First-principles data

Compound & Space group & Case & Functional & Remark & Result & experiment \\
\hline
LaIr$_{4}$Se$_{8}$ & R$\bar{3}$m & - & r²SCAN & - & electrons per atom (filled shells, La 5d) 1.9; electrons per atom (filled shells, La 4f) 0.3; band centre from the Fermi level (filled shells, La 4f) -1.65 eV; electrons per atom (filled shells, Ir 5d) 7.7; band centre from the Fermi level (filled shells, Ir 5d) -2.61 eV; electrons per atom (filled shells, Se 4p) 4.3 & - \\
K2CuPu3O12 & P-1 & - & r²SCAN+U & - & net moment 0.28 μB/atom & - \\
Zn3Sn & P-1 & - & r²SCAN & - & computed band gap with spin-orbit coupling 0.00 eV & - \\
cubic MgAl$_{2}$O$_{4}$(100)/rock-salt MgO(100) interface & - & - & r²SCAN+rVV10 & - & shortest distance across 1.87 Å & - \\
Ni$_{4}$IrPd & P4/mmm & - & r²SCAN & - & field gradient Vzz (Pd) 2.21 ×10²¹ V/m²; field gradient's asymmetry (Pd) 0.00; quadrupole coupling size (Pd) 35.3 MHz; highest NQR line (Pd) 10.6 MHz & - \\
Ni$_{2}$CuAl$_{4}$ & I4/mmm & - & r²SCAN+rVV10 & - & volume 13.2 Å³/atom & - \\
Sr8GaRh3O16 & I-42m & - & r²SCAN & - & states at the Fermi level per eV per atom of its element (Sr 4d) 0.047; states at the Fermi level per eV per atom of its element (Ga 4s) 0.001; states at the Fermi level per eV per atom of its element (Ga 4p) 0.012; states at the Fermi level per eV per atom of its element (Rh 4d) 1.79; states at the Fermi level per eV per atom of its element (O 2p) 0.28 & - \\
TaRhIr$_{2}$ & P4/mmm & - & r²SCAN & - & states at the Fermi level 0.34 per eV per atom & - \\
C$_{14}$H$_{20}$N$_{2}$O & P$\bar{1}$ & - & r²SCAN+rVV10 & - & mean Bader basin volume (C) 7.8 Å³; mean Bader basin volume (H) 6.6 Å³; mean Bader basin volume (O) 18.5 Å³; mean Bader basin volume (N) 10.8 Å³ & - \\
InAl5As3P3 & P3m1 & -3% biaxial strain in the (0001) plane, other dimensions held & DD-r²SCANH & - & computed band gap 1.14 eV & - \\
LiAgPd$_{2}$F$_{6}$ & R3 & - & r²SCAN & - & energy of formation -1.68 eV/atom & - \\
Zr$_{3}$IrAl$_{3}$ & Cmcm & 193Ir nuclear gamma resonance (NGR) spectrum & r²SCAN & - & isomer shift against Ir metal (Ir) 0.98 mm/s & - \\
Sr$_{3}$Ga$_{4}$Ge$_{4}$ & C2/m & - & r²SCAN & - & unscreened plasma energy of free electrons 3.16 eV; least unscreened plasma energy over polarisations 2.19 eV; lowest plasmon 13.18 eV; sunlight absorbed by an opaque piece 49 %; daylight through a 10 nm film 24 %; width of hyperbolic range 0.00 eV & - \\
MgBeS$_{2}$ & P$\bar{4}$m2 & - & r²SCAN & - & computed band gap 3.73 eV & - \\
CaPb$_{2}$IrO$_{6}$ & P2$_{1}$/c & - & r²SCAN & - & density 8.84 g/cm³; cohesive energy 4.71 eV/atom; states at Fermi level 0.037 per eV per atom & - \\
HfVW$_{2}$ & Cmmm & - & GGA-PBEsol & - & density of states within about 0.2 eV of the Fermi level 0.985 states/eV per atom; mean Fermi velocity 4.131 10⁵ m/s; shear modulus (Hill average) 74.76 GPa; Young's modulus (Hill average) 201.5 GPa; Drude plasma energy (mean over directions) 6.381 eV; resistivity times mean free path, ρλ (mean over directions) 6.885 10⁻¹⁶ Ω m² & - \\
beta-brass (CuZn) & - & - & r²SCAN & - & wavelength (dip in reflectance) 490 nm; reflectance (dip in reflectance) 15 % & - \\
P63/mmc V2AlC(0001) on R-3 MnTiO3(0001) & - & - & r²SCAN+rVV10 & this method failed a lab check: work of separation & work of separation 2.82 J/m² & - \\
(001) LiUN$_{2}$ surface & I4$_{1}$/amd & 11.0 Å thick film & SevenNet-l3i5 (machine-learned potential) & - & surface energy 0.64 J/m2 & - \\
4BS (Pb$_{5}$O$_{4}$(SO$_{4}$)) & - & - & r²SCAN & - & volume 18.2 Å³/atom & volume 17.52 Å³/atom (diffraction) \\
Ti$_{5}$TaCo$_{6}$ & Immm & - & r²SCAN & - & mean Bader basin volume (Ti) 9.9 Å³; mean Bader basin volume (Ta) 15.1 Å³; mean Bader basin volume (Co) 16.3 Å³ & - \\
Mn$_{2}$WGa & Fm$\bar{3}$m & - & r²SCAN & - & elastic constant (C11) 177 GPa; elastic constant (C12) 137 GPa; elastic constant (C44) 126 GPa & - \\
LiAg$_{4}$Cl$_{5}$ & I4/m & - & SevenNet-l3i5 (machine-learned potential) & - & volume 21.4 Å³/atom & - \\
Ca$_{2}$CuO$_{2}$Cl$_{2}$ & I4/mmm & - & HSE & - & electronic permittivity 3.74; refractive index 1.93; birefringence 0.117; reflectance below the gap 0.101; electronic polarisability 12.9 Å³ per formula unit & - \\
(100) CrF$_{5}$ surface & Pbcm & F-terminated, with 2 F beneath, from the bulk band edges & HSE & - & surface electron affinity 7.82 eV & - \\
Te3As4 & R-3m & -2.4% biaxial strain in the (0001) plane & DFT-LDA & - & density of states within about 0.2 eV of the Fermi level 0.136 states/eV per atom & - \\
Fe$_{3}$Ga$_{4}$ & C2/m & absolute temperature 300 K & r²SCAN & - & frequency below which heat is carried in 100 nm grains (50%) 56 cm-1; frequency below which heat is carried in 100 nm grains (90%) 182 cm-1 & - \\
FeNiIr$_{4}$Ga$_{2}$ & P4/mmm & - & r²SCAN & - & mean interband ε2 from 800 to 2500 nm 18 & - \\
Na$_{2}$Nb$_{2}$(P$_{2}$O$_{7}$)$_{3}$ & P6$_{3}$/m & - & r²SCAN & - & volume 14.6 Å³/atom & - \\
8H-ZnS & P6$_{3}$mc & - & r²SCAN & - & highest phonon frequency 343 cm-1; mean phonon frequency 214 cm-1; Debye temperature of the mean phonon frequency 411 K; widest phonon gap 64 cm-1; zero point energy 39.8 meV/atom; isochoric specific heat at 298 K 0.461 J/(g K) & ZnS (phase not stated): Debye temperature 315 K (calorimetric, limit T to 0 K) \\
Cu$_{6}$GaSn & Pmm2 & - & r²SCAN & - & permittivity at 633 nm (ε1) -6.9; permittivity at 633 nm (ε2) 4.3 & - \\
K2FeSnCl6 & P-1 & - & r²SCAN+U+rVV10 shifted to the HSE06 gap & - & refractive index at long wavelengths 1.88; electronic permittivity 3.53; refractive index at 589 nm 1.95; birefringence at long wavelengths 0.027; birefringence at 589 nm 0.029; Abbe number 17 & - \\